Calculated properties

formula	space group	system	measured	theory	remark	result
Ga$_{8}$Pd$_{3}$Ca$_{3}$	Immm	-	-	r2SCAN	-	single-crystal elastic constant C11 141 GPa; single-crystal elastic constant C12 46.8 GPa; single-crystal elastic constant C13 42.9 GPa; single-crystal elastic constant C22 118 GPa; single-crystal elastic constant C23 49.7 GPa; single-crystal elastic constant C33 152 GPa
wesselsite (CuSrSi$_{4}$O$_{10}$)	-	-	-	r2SCAN	-	m$_{e}$* 49.00 m0
NbZr$_{4}$N$_{5}$	I4/m	-	-	r2SCAN	-	crystal density 7.43 g/cm³; energy relative to competing phases 51 meV/atom; energy of cohesion 7.09 eV atom⁻¹; electronic DOS g(E$_{F}$) 0.24 per eV per atom
Sn$_{2}$Pt$_{2}$TaLa	Pmn2$_{1}$	-	-	r2SCAN	-	m$_{e}$* 0.79 m0
omega-Hf	-	-	Hf (P63/mmc): volume = 22.35 Å³/atom (diffraction)	r2SCAN	-	average volume per atom 22.1 Å³/atom
PuBiNa$_{2}$O$_{6}$	R3	-	-	r2SCAN	-	effective mass of electrons in the (001) plane 6.7 m0; m$_{e}$* along c 5.0 m0
InSiTe3	P-31m	holes	-	PBEsol on HSE06 bands + spin-orbit coupling	-	highest phonon energy ħω_max 60 meV
Ta$_{2}$MgBa$_{3}$O$_{9}$	P$\bar{3}$m1	free holes	-	r2SCAN + spin-orbit coupling	-	(S²σ/τ)_max at T = 300 K 34 ×10¹⁰ W/(m K² s); (S²σ/τ)_max at T = 600 K 51 ×10¹⁰ W/(m K² s); (S²σ/τ)_max at T = 900 K 58 ×10¹⁰ W/(m K² s)
Sc$_{2}$KF$_{7}$	Cmmm	-	-	HSE06+BSE	-	binding energy E$_{b}$ of the lowest-energy direct exciton 2.240 eV; excitation energy of the lowest-lying bright excitonic state 6.736 eV; n at 589 nm including e–h interaction 1.580
PdZnP$_{2}$O$_{7}$	Imma	-	-	r2SCAN	-	ΔE$_{hull}$ 30 meV/atom; energy of cohesion 4.82 eV atom⁻¹; crystal density 4.74 g/cm³
rocksalt PbSe	Fm$\bar{3}$m	free holes	-	r2SCAN + spin-orbit coupling	The undoped crystal's own electrons and holes change the coefficient by 10 μV/K or more up to 10¹⁸ per cm³ at 300 K, up to 10¹⁹ at 600 K and up to 10²⁰ at 900 K, and the second set's often at heavier doping and lower temperature too. Those values hang on the gap, and on giving electrons and holes the same relaxation time. r2SCAN usually makes a gap too narrow. HSE06 gives these bands a gap of 0.14 eV	thermopower at 600 K for a doping level of 1e+18 cm⁻³ 28 μV/K; thermopower at 600 K for a doping level of 1e+19 cm⁻³ 173 μV/K; thermopower at 600 K for a doping level of 1e+20 cm⁻³ 139 μV/K; thermopower at 600 K for a doping level of 1e+21 cm⁻³ 97 μV/K
OsP$_{4}$	C222$_{1}$	-	-	LDA	-	m$_{e}$* 0.34 m0
Al$_{5}$In$_{2}$P$_{2}$As$_{5}$	Cm	point defect $\mathrm{V_{Al}}^{0}$ (site 1 of 5), 42-atom supercell, referenced to the pure elements	-	r2SCAN	-	E$_{form}$ 4.68 eV
Cu$_{4}$ZrYSi$_{4}$	P4/mmm	-	-	r2SCAN	metallic, and in good metals electrons carry most of the heat	ratio of bulk modulus to shear modulus 1.71; longitudinal elastic wave velocity (v$_{l}$) 6.37 km/s; transverse elastic wave velocity v$_{t}$ 3.65 km/s; mean acoustic wave velocity 4.05 km/s; Debye temperature (Θ$_{D}$) 491 K; glass limit of κ$_{lat}$ 1.3 W/m-K
Sn$_{3}$Ti$_{7}$O$_{20}$	Cmmm	-	-	r2SCAN	-	percent change in lattice parameter a per 1% change in volume 0.41; percent change in lattice parameter b per 1% change in volume 0.40; percent expansion of the c axis for 1% volume expansion 0.20
ZrYSr$_{2}$O$_{6}$	P2$_{1}$/c	-	-	r2SCAN	-	mean vibrational frequency 256 1/cm; Θ$_{D}$ from the first moment of the phonon DOS 491 K; width of the largest phonon bandgap 35 1/cm; energy of zero-point lattice vibrations 47.6 meV/atom; specific heat at constant volume at 298 K 0.475 J/(g K)
In (101) on LiYF$_{4}$ (101)	-	-	-	r2SCAN+rVV10	this method failed a lab check: a work of adhesion's change between two substrates	interfacial work of separation 0.290 J m⁻²; W$_{ad}$ (capped at 2γ_metal) 0.294 J m⁻²; wetting angle θ 116 deg
Sn$_{3}$AgSr$_{2}$	Cm	-	-	r2SCAN	-	calculated energy band gap 0.00 eV
Fe$_{7}$Ca$_{2}$O$_{11}$(001)	C2/m	terminated by half a plane of O, with Fe and O beneath, from the bulk band edges	-	r2SCAN	-	surface electron affinity 4.24 eV
Al$_{2}$Ga$_{2}$PSb$_{3}$	Fmm2	-	-	PBEsol	-	average volume per atom 26.4 Å³/atom
Au$_{2}$O$_{3}$ (100) (Fdd2)/YOF (0001) (R$\bar{3}$m) heterojunction	-	-	-	r2SCAN+rVV10 with HSE06 band edges	-	VBO (film relative to the substrate) 0.09 eV; CBO (film relative to the substrate) -4.07 eV
SnHfO$_{4}$	C2/m	-	-	r2SCAN	-	average volume per atom 13.8 Å³/atom
Al$_{6}$VNb	P4/mmm	-	-	r2SCAN	-	niobium electric field gradient (V$_{zz}$) -7.75 ×10²¹ V/m²; η of the EFG at Nb 0.00; Nb quadrupolar coupling constant C$_{Q}$ (absolute value) 60.0 MHz; highest NQR transition frequency for Nb 9.99 MHz; vanadium electric field gradient (V$_{zz}$) -4.81 ×10²¹ V/m²; η of the EFG at V 0.00
Zn$_{3}$LaCa$_{2}$	Cmmm	-	-	r2SCAN	-	absorption cross section per particle volume (C$_{abs}$/V) for a small sphere immersed in water, 400 to 700 nm 28 μm²/μm³; absorption cross section per particle volume (C$_{abs}$/V) for a small sphere immersed in water, 700 to 1350 nm 6.2 μm²/μm³